DFT results

At the r2SCAN+rVV10 level, I-42d CuInS2(110) on P-4m2 Ga2AsP(112) [zincblende (110)], fit 2 (remark: not checked against measurements) shows a valence-band edge of CuInS2 above that of Ga2AsP of 0.08 eV and a conduction-band edge of CuInS2 above that of Ga2AsP of -0.96 eV.
According to r2SCAN+U+rVV10, orthorhombic Cr2MoO8 (space group Cmm2, orthorhombic) has a chromium electric field gradient (Vzz) of 11.4 ×10²¹ V/m², an asymmetry parameter of the electric field gradient at Cr of 0.57, an absolute value of the nuclear quadrupole coupling constant of chromium of 41.3 MHz, a highest Cr NQR frequency of 21.7 MHz, a molybdenum electric field gradient (Vzz) of 17.3 ×10²¹ V/m² and an asymmetry parameter of the electric field gradient at Mo of 0.23.
According to r2SCAN+rVV10, orthorhombic CsKSb (space group Pnma, orthorhombic) has an atomic volume of 42.1 A^3/atom.
At the derived from AMSET without the carriers' screening of phonons (r2SCAN's bands fitted to HSE06's, with spin-orbit coupling), and from the phonons' Boltzmann equation (r2SCAN+rVV10) level, orthorhombic Au3NbTe4 (space group Fmm2, orthorhombic) shows a maximum n-type thermoelectric figure of merit at 900 K (κL scaled from 300 K) of 3.70.
According to PBEsol, orthorhombic Pb3SeTe2 (space group Immm, orthorhombic) (remark: without LO-TO splitting) has a top zone-centre optical mode of 118 cm⁻¹.
At the SOGGA level, monoclinic TaSn3S5Te3 (space group Pm, monoclinic) shows a near-Fermi-level density of states (DOS, window half-width ≈ 0.4 eV) of 0.244 states/eV per atom.
According to r²SCAN, Y3Pd2Au3 (space group P-62m) has a DOS at EF of 0.62 per eV per atom.
According to r²SCAN, triclinic Ba3SrN4Br2 (space group P1, triclinic) has a lowest Γ-point phonon frequency excluding acoustic modes (imaginary reported as negative) of 61.20 cm⁻¹.
According to r2SCAN+rVV10, SrAl2Se4 (space group Cccm) has a mean atoms-in-molecules (AIM) basin volume for Sr of 20.2 Å3, a mean atoms-in-molecules (AIM) basin volume for Al of 6.0 Å3 and a mean atoms-in-molecules (AIM) basin volume for Se of 37.8 Å3.
At the r2SCAN+rVV10 level, C12H10Dy2O16 (space group P-1) shows an average partial charge on dysprosium by Bader partitioning of 2.35 e, an average partial charge on hydrogen by Bader partitioning of 0.53 e, an average partial charge on carbon by Bader partitioning of 0.87 e and an average partial charge on oxygen by Bader partitioning of -1.28 e.
According to HSE06+SOC, holes in BaHgS2 (space group Pmc21) has a S at carrier concentration 1e+18 cm⁻³ and T = 300 K of 548 uV/K, a S at carrier concentration 1e+19 cm⁻³ and T = 300 K of 352 uV/K, a S at carrier concentration 1e+20 cm⁻³ and T = 300 K of 174 uV/K and a S at carrier concentration 1e+21 cm⁻³ and T = 300 K of 65 uV/K.
At the r2SCAN+U level, monoclinic CaVO3 (space group C2/c, monoclinic) shows a calcium electric field gradient (Vzz) of -1.93 ×10²¹ V/m², an asymmetry parameter of the electric field gradient at Ca of 0.79, an absolute value of the nuclear quadrupole coupling constant of calcium of 1.90 MHz, a highest Ca NQR frequency of 0.381 MHz, a vanadium electric field gradient (Vzz) of 3.32 ×10²¹ V/m² and an asymmetry parameter of the electric field gradient at V of 0.53.
At the r2SCAN+SOC level, monoclinic Ca2Sb2S5 (space group P2_1/c, monoclinic) shows an intrinsic carrier concentration at 900 K of 3.5e+15 cm⁻³.
According to r2SCAN+rVV10 shifted to the HSE06 gap, orthorhombic AgN2Br (space group Amm2, orthorhombic) has a photon energy at which the direct absorption coefficient reaches 1 μm⁻¹ of 3.32 eV, a theoretical absorption onset relative to the band gap of 0.01 eV, a photon energy at which the direct absorption coefficient reaches 10 μm⁻¹ of 3.55 eV, a direct absorption coefficient at 589 nm of 0.00 per μm and an ideal solar cell efficiency for a 0.5 μm thick absorber with direct absorption only of 2.1 %.
According to optB86b-vdW, orthorhombic GdTe3 (space group Cmcm, orthorhombic) has an exfoliation energy normalised by in-plane area of 25.6 meV Å⁻².
At the r²SCAN level, rhombohedral MgRh2SnO6 (space group R3, rhombohedral) shows a powder d_eff of 15.2 pm/V, a largest nonlinear optical coefficient d with fundamental and second harmonic polarised in the same direction of 28.6 pm/V and a Miller's ratio of 0.050 pm/V.
In experiments on MgO2 (Pa-3), the optical gap is 4.41 eV (nanostructure, UV-Vis absorption). According to r²SCAN, orthorhombic MgO2 (space group Cmcm, orthorhombic) has a theoretical electronic band gap of 2.06 eV.
According to r²SCAN, orthorhombic Cs2(NO2)(NO3) (space group Ima2, orthorhombic) has a formation energy relative to the convex hull of 10 meV atom⁻¹, a cohesive energy (E_coh) of 3.82 eV/atom and a ρ of 3.59 g/cc.
At the HSE06 level, orthorhombic CsAgHgSe2 (space group Cmme, orthorhombic) shows a theoretical minimum direct energy gap of 2.39 eV, a theoretical fundamental gap including spin–orbit effects of 1.88 eV and a theoretical lowest direct energy gap with spin–orbit effects of 2.30 eV.
According to r2SCAN+SOC, conduction electrons in orthorhombic Tl2TiO3 (space group Pnma, orthorhombic) has a maximum PF/τ at 300 K with a Seebeck coefficient of at least 100 μV/K in magnitude of 3.0 ×10¹⁰ W/(m K² s) and a maximum PF/τ at 600 K with a Seebeck coefficient of at least 100 μV/K in magnitude of 17 ×10¹⁰ W/(m K² s).
At the r2SCAN+SOC level, HfCoNi2 (space group P4/mmm) shows a Co orbital moment for magnetization along the c axis of 0.045 Bohr magnetons, a Ni orbital moment for magnetization along the c axis of 0.015 Bohr magnetons, a Hf orbital moment for magnetization along the a axis of -0.007 Bohr magnetons, a Co orbital moment for magnetization along the a axis of 0.037 Bohr magnetons and a Ni orbital moment for magnetization along the a axis of 0.011 Bohr magnetons.
According to HSE06, rhombohedral CaZrSb2 (space group R3m, rhombohedral) has a theoretical electronic band gap of 0.00 eV.
According to r²SCAN, cubic Y3Mg3Co (space group Fd-3m, cubic) has an ε″ (interband, 3 eV) of 8.7 and an ε″ (interband, 5 eV) of 4.1.
At the r2SCAN+SOC level, orthorhombic MgHg3Te4 (space group Pmn2_1, orthorhombic) shows a hole-band spin splitting of 0.00 meV, a spin-splitting parameter α of the valence band of 0.10 eV Å, a spin splitting of the conduction band of 5 meV and a spin-splitting parameter α of the conduction band of 0.76 eV Å.